Computed values

Within r2SCAN+rVV10, pseudobrookite-type cobalt dititanate is found to have a maximum magnetic moment on an individual atom of 2.47 Bohr magnetons, a magnetic polarization J of 0.00 T and a magnetic energy difference ΔE = E_other − EFM (lowest-energy other order) of -24 meV per magnetic atom.
CoF5Li3 [No. 4] was studied in r2SCAN+U, where its maximum magnetic moment on an individual atom equals 2.64 Bohr magnetons, its magnetic polarization J equals 0.00 T and its magnetic energy difference ΔE = E_other − EFM (lowest-energy other order) equals -1.1 meV per magnetic atom.
Mn2RbS4Ta [No. 8] was studied in r2SCAN+rVV10, where its maximum magnetic moment on an individual atom equals 3.58 Bohr magnetons, its magnetic polarization J equals 0.00 T and its magnetic energy difference ΔE = E_other − EFM (lowest-energy other order) equals -11 meV per magnetic atom.
MnNSiTh [No. 129] was studied in r2SCAN+rVV10, where its maximum magnetic moment on an individual atom equals 3.22 Bohr magnetons, its magnetic polarization J equals 0.00 T, its abs(P(EF)) equals 0.0 % and its magnetic energy difference ΔE = E_other − EFM (lowest-energy other order) equals -61 meV per magnetic atom.
Within r2SCAN, Fe2Ni3O8Ti [No. 166] is found to have a maximum magnetic moment on an individual atom of 3.56 Bohr magnetons, a magnetic polarization J of 0.33 T and a magnetic energy difference ΔE = E_other − EFM (lowest-energy other order) of -183 meV per magnetic atom. In the lab, Ni1.5FeTi0.5O4 (alloy, spinel, Fd-3m) shows a saturation moment per atom of 0.207 μB (from measurements above 20 K).
Within r2SCAN+U+rVV10, I5MnW [No. 12] is found to have a maximum magnetic moment on an individual atom of 4.53 Bohr magnetons, a magnetic polarization J of 0.00 T and a magnetic energy difference ΔE = E_other − EFM (lowest-energy other order) of -94 meV per magnetic atom.
Within r2SCAN, LiNNi3 [No. 221] is found to have a maximum magnetic moment on an individual atom of 0.44 Bohr magnetons, a magnetic polarization J of 0.32 T, an abs(P(EF)) of 52 % and a magnetic energy difference ΔE = E_other − EFM (lowest-energy other order) of 18 meV per magnetic atom.
Ti3Mn4Os2Si3 [Imm2] was studied in PBE, where its maximum magnetic moment on an individual atom equals 1.33 Bohr magnetons, its magnetic polarization J equals 0.29 T, its abs(P(EF)) equals 84 % and its magnetic energy difference ΔE = E_other − EFM (lowest-energy other order) equals 13 meV per magnetic atom.
cesium manganese iodide [No. 194] was studied in r2SCAN+rVV10, where its maximum magnetic moment on an individual atom equals 4.51 Bohr magnetons, its magnetic polarization J equals 0.00 T and its magnetic energy difference ΔE = E_other − EFM (lowest-energy other order) equals -35 meV per magnetic atom. Measurements on it find an ordered moment of 3.7 μB (powder, for Mn, neutron diffraction).
Within r2SCAN+U, Ba2FeO5V [No. 107] is found to have a maximum magnetic moment on an individual atom of 3.66 Bohr magnetons, a magnetic polarization J of 0.27 T and an abs(P(EF)) of 100 %.
Within r2SCAN, Zr2Al [Cmmm] (remark: the magnetic order is undecided) is found to have a maximum magnetic moment on an individual atom of 0.18 Bohr magnetons, a magnetic polarization J of 0.00 T, an abs(P(EF)) of 0.0 % and a magnetic energy difference ΔE = E_other − EFM (lowest-energy other order) of -3 meV per magnetic atom.
Within r2SCAN+U, IrVF6 [R-3] (remark: the magnetic order is undecided) is found to have a maximum magnetic moment on an individual atom of 1.55 Bohr magnetons, a magnetic polarization J of 0.00 T and a magnetic energy difference ΔE = E_other − EFM (lowest-energy other order) of 0.0 meV per magnetic atom.
plutonium monophosphide [No. 225] was studied in r2SCAN (remark: the magnetic order is undecided), where its maximum magnetic moment on an individual atom equals 4.69 Bohr magnetons, its magnetic polarization J equals 1.24 T, its abs(P(EF)) equals 99 % and its magnetic energy difference ΔE = E_other − EFM (lowest-energy other order) equals 3 meV per magnetic atom. As measured, it has an ordered moment of 0.75 μB (for Pu) and a saturation moment per atom of 0.25 μB (NaCl type, approximate).